Simulation summary

| Compound | Symmetry | Method | Result | experiment |
|---|---|---|---|---|
| Cl6Cs2NaV | Fm-3m | HSE | calculated minimum direct energy gap 3.09 eV | band gap 2.64 eV (optical absorption) |
| Cs(NH3)2Cl | C2/c | r²SCAN+rVV10 | calculated minimum direct energy gap 4.98 eV | - |
| Cs2F5HfORb | I4mm | HSE | calculated minimum direct energy gap 6.10 eV; calculated E_gap with SO coupling 6.08 eV; calculated minimum direct band gap with spin-orbit coupling 6.08 eV | - |
| sodium bromate | R3c | HSE | calculated minimum direct energy gap 5.49 eV | - |
| LaOS | Cmce | HSE | calculated minimum direct energy gap 3.08 eV; calculated E_gap with SO coupling 2.50 eV | band gap 2.56 eV (powder, diffuse reflectance) |
| S2Sc2Se | Immm | HSE | calculated minimum direct energy gap 2.59 eV; calculated E_gap with SO coupling 2.10 eV; crystal density 3.39 g/cm^3; formation energy with respect to competing phases 17 meV/atom | - |
| NaO3RbZr | C2/c | HSE | calculated minimum direct energy gap 5.42 eV; calculated E_gap with SO coupling 5.35 eV | - |
| Cl8HfK2 | C2/m | HSE | calculated minimum direct energy gap 4.40 eV; calculated E_gap with SO coupling 4.40 eV; calculated minimum direct band gap with spin-orbit coupling 4.40 eV | - |